GdBi2O4I (P4/mmm) by r2SCAN meta-GGA -> energy above the convex hull 0.0 meV per atom, cohesive energy 4.71 eV/atom, density 8.46 g/cm^3, DFT+SOC formation energy -1.942 eV/atom
trigonal LiPd2Ni9 (P-3m1, trigonal) by DFT (PBEsol) -> lowest optical phonon frequency at Γ (imaginary shown as negative) 105.9 1/cm
monoclinic Na3Pu2Cl8 (C2/m, monoclinic) by HSE06 hybrid DFT -> theoretical minimum direct energy gap 0.54 eV
MgHfRhIn (P4mm) by r2SCAN meta-GGA -> elastic shear modulus 47.2 GPa, elastic modulus (E) 120 GPa, negative ratio of transverse to axial strain 0.27, density 9.26 g/cm^3, bulk modulus −V(∂P/∂V) 84.4 GPa, universal elastic anisotropy (A_U) 1.1
TaNi3 on ZnO(000-1) by r2SCAN meta-GGA -> interfacial energy γ 0.31 J/m^2
Sc4FeCo (I422) by PET-OMat-S (machine-learned potential) -> volume 18.7 A^3/atom
rhombohedral ZnNi2IrO6 (R3, rhombohedral) by r2SCAN+U -> rms displacement of O along c at 298 K 0.079 Å, rms displacement of O perpendicular to c at 298 K 0.073 Å
monoclinic RbH4VO2F4 (C2/c, monoclinic), neutral H monovacancy (site 1 of 2), 24-atom supercell by r2SCAN meta-GGA -> average outward relaxation of the first-neighbor shell around the defect 0.240 Å, maximum host-atom displacement 0.361 Å
ZrCu4Al8 (I4/mmm) by r2SCAN meta-GGA -> ⟨q_Bader⟩(Zr) 1.20 e, ⟨q_Bader⟩(Cu) -1.71 e, ⟨q_Bader⟩(Al) 0.71 e
PdSb2F12 (P-1) by r2SCAN+rVV10 and r2SCAN -> Fröhlich polaron constant α of conduction electrons 9.04, hole Fröhlich coupling constant 15.0, average energy of the polar longitudinal-optic modes 46 meV
tetragonal V4Ru5Pd (P4/mmm, tetragonal) by r2SCAN meta-GGA -> V–Ru nearest-neighbor distance 2.44 Å, Ru–Pd nearest-neighbor distance 2.81 Å
monoclinic Fe7Pb7F34 (C2/m, monoclinic) by DFT (PBEsol) (remark: not the ground state) -> volume 14.3 A^3/atom; vs measured: volume 14.24 Å³/atom (diffraction)
rhombohedral SrCuGa2 (R-3m, rhombohedral) by r2SCAN meta-GGA -> formation enthalpy -0.38 eV/atom
rhombohedral Li4TaNb3O12 (R3, rhombohedral), n-type conduction by HSE06+SOC -> maximum power factor divided by relaxation time at 300 K 25 ×10¹⁰ W/(m K² s), maximum power factor divided by relaxation time at 600 K 41 ×10¹⁰ W/(m K² s), maximum power factor divided by relaxation time at 900 K 44 ×10¹⁰ W/(m K² s)
Sc4RuZn3 (P4/mmm) by r2SCAN meta-GGA -> 450 nm reflectance 46 %, 550 nm reflectance 45 %, 633 nm reflectance 49 %, 650 nm reflectance 50 %
rhombohedral BaSrNiGa (R3m, rhombohedral) by r2SCAN+rVV10 (remark: metallic, and in good metals electrons carry most of the heat) -> bulk/shear modulus ratio 6.08, longitudinal sound velocity v_L 2.32 km s⁻¹, sound velocity v_T (shear mode) 0.85 km s⁻¹, v_m 0.97 km s⁻¹, Debye characteristic temperature 89 K, minimum phonon thermal conductivity 0.22 W/m-K